Calculated properties

## MnRuAs [#129]
DFT (r2SCAN) results
largest local moment: 3.95 μB
μ_0M_s: 0.00 T
absolute value of the spin polarization at E_F: 0.00 %
lowest energy among non-FM spin configurations, referenced to FM: -46.5 meV per magnetic atom
experiment: MnRuAs (P-62m): net moment 1.32 μB/atom (from the saturation magnetisation)

## K3U2Se6 [R-3c]
r2SCAN+rVV10 results
remark: the magnetic order is undecided
largest local moment: 1.94 μB
μ_0M_s: 0.10 T
lowest energy among non-FM spin configurations, referenced to FM: -1 meV per magnetic atom

## Mg3NiPd12B2 [#160]
DFT (PBEsol) results
largest local moment: 0.71 μB
μ_0M_s: 0.00 T
absolute value of the spin polarization at E_F: 0.00 %
lowest energy among non-FM spin configurations, referenced to FM: -11 meV per magnetic atom

## AgMg2F6 [P42/mnm]
DFT (r2SCAN) results
largest local moment: 0.60 μB
μ_0M_s: 0.00 T
lowest energy among non-FM spin configurations, referenced to FM: -13 meV per magnetic atom

## CuZn4O5 [#82]
r2SCAN+U results
remark: the magnetic order is undecided
largest local moment: 0.69 μB
μ_0M_s: 0.10 T
lowest energy among non-FM spin configurations, referenced to FM: 0.3 meV per magnetic atom

## GdB3O6 [C2/c]
DFT (r2SCAN) results
remark: the magnetic order is undecided
largest local moment: 6.88 μB
μ_0M_s: 0.83 T
lowest energy among non-FM spin configurations, referenced to FM: 0.0 meV per magnetic atom

## Co7Ge [#63]
DFT (r2SCAN) results
largest local moment: 1.97 μB
lowest energy among non-FM spin configurations, referenced to FM: 139 meV per magnetic atom

## Li2Nb2Fe3CoP4 [P-42m]
DFT (r2SCAN) results
largest local moment: 1.93 μB
μ_0M_s: 0.00 T
absolute value of the spin polarization at E_F: 0.00 %
lowest energy among non-FM spin configurations, referenced to FM: -37 meV per magnetic atom